Calculated properties

According to DFT-r2SCAN, Cu2RhSc in P2/m has a volume per atom of 14.1 A^3/atom.
At the DFT-PBEsol level, GaBP2 in P3m1 (+1% uniaxial strain along [1-100]) shows a volume per atom of 15.7 A^3/atom.
At the r2SCAN+rVV10 level, Al7InAs8 in F-43m shows a volume per atom of 23.3 A^3/atom.
According to DFT-r2SCAN, Zn18ScThLa16Si18 in P-6 has a volume per atom of 22.2 A^3/atom.
According to r2SCAN+rVV10, PbGe2Si5 in Pmm2 (at 2 GPa) has a volume per atom of 22.3 A^3/atom.
At the DFT-r2SCAN level, Ag3LiNa2C6 in R32 (uniaxial strain ε = +1.5% along [11-20]) shows a volume per atom of 19.8 A^3/atom.
According to HSE12s, AlGaAs2 in Pmc2_1 has a volume per atom of 22.7 A^3/atom.
In experiments on LaN (Fm-3m), the volume is 18.30 Å³/atom (diffraction). According to vdW-DF3-opt2, rock-salt lanthanum nitride in Fm-3m has a volume per atom of 18.4 A^3/atom.
In the lab, unstrained GaPO4 (P3121) shows a volume of 12.74 Å³/atom (293 K, diffraction). At the vdW-DF3-opt2 level, GaPO4 (gallium phosphate) in I-4 (uniaxial strain ε = +0.5% along [110]) shows a volume per atom of 14.4 A^3/atom.
According to DFT-r2SCAN, La3AlC in Pm-3m has a volume per atom of 28.4 A^3/atom.
Experimentally, NbSe2 (P-6m2) has a volume of 21.56 Å³/atom (diffraction). At the GFN1-xTB (tight binding) level, 1T-niobium diselenide shows a volume per atom of 17.3 A^3/atom.
At the DFT-r2SCAN level, Bi3InY2 in P-3m1 shows a volume per atom of 31.6 A^3/atom.
When CuSn (P63/mmc) is measured, the volume is 19.33 Å³/atom (diffraction). According to PET-OMAD-S (machine-learned potential), NiAs-type CuSn has a volume per atom of 18.2 A^3/atom.
In experiments on unstrained ZnS (10-layer polytype, P63mc), the volume is 19.76 Å³/atom (diffraction). At the SevenNet-l3i5 (machine-learned potential) level, 10H-zinc sulfide in P6_3mc ((0001) in-plane biaxial strain of -2.4%) shows a volume per atom of 19.6 A^3/atom.
Experimentally, PdO (P42/mmc) has a volume of 12.23 Å³/atom (diffraction). According to DFT-r2SCAN, tetragonal palladium oxide has a volume per atom of 12.5 A^3/atom.
At the HSE06+D3 level, MgAs2Te4 in R-3m shows a volume per atom of 25.8 A^3/atom.
In experiments on GaEu3P3 (Cmce), the volume is 25.75 Å³/atom (diffraction). According to PBE+U, GaEu3P3 in Cmce has a volume per atom of 26.1 A^3/atom.
Experimentally, SiO2 (C222) has a volume of 17.31 Å³/atom (diffraction). According to DFT-r2SCAN, SiO2 (silica) in C222 has a volume per atom of 17.4 A^3/atom.
At the DFT-r2SCAN level, CdMg2Cs3F9 in P-3m1 shows a volume per atom of 15.6 A^3/atom.
At the r2SCAN+rVV10 level, CrV3S8 in P-6m2 shows a volume per atom of 17.2 A^3/atom.
According to DFT-r2SCAN, SrVF7 in P21/m has a volume per atom of 12.2 A^3/atom.
At the DFT-PBEsol level, Sn5Si3Ge2 in Cm shows a volume per atom of 27.4 A^3/atom.
According to vdW-DF-cx, La2AlSi2 in Immm has a volume per atom of 22.9 A^3/atom.
At the DFT-r2SCAN level, CaAl9Bi2Sb7Te in R3m shows a volume per atom of 30.4 A^3/atom.